Computed values

Formula	Space group	System	Method	Net magnetic moment [μB/atom]	experimental value
Fe$_{3}$Co$_{4}$	-	(001)-oriented slab, parent-cubic {100} orientation, with a thickness of about 10 Å	DFT (r2SCAN)	2.2	-
tetragonal CeRu2As2	I4/mmm, #139	biaxially strained by +2% in the (001) plane	r2SCAN-L	0.2	unstrained CeRu2As2 (I4/mmm): saturation moment per atom 0.234 μB (powder, in a saturating field, along c, 2 K, high-field magnetisation along the easy axis)
AgCrO4	C2/m	-	r2SCAN+rVV10	0.0	-
Tl$_{4}$YNp$_{3}$Se$_{8}$	R$\bar{3}$m, rhombohedral	-	r2SCAN+rVV10	0.8	-
MnPd4Zn5	P4/mmm	-	DFT (r2SCAN)	0.0	-
Rb$_{3}$ReH$_{6}$	Fm$\bar{3}$m, cubic	-	r2SCAN+SOC	0.2	-
Sc$_{2}$Co$_{3}$Sn	P6$_{3}$/mmc, hexagonal	-	DFT (r2SCAN)	0.6	-
Hf$_{3}$CuSi$_{3}$	C2/m, monoclinic	-	DFT (r2SCAN)	0.0	-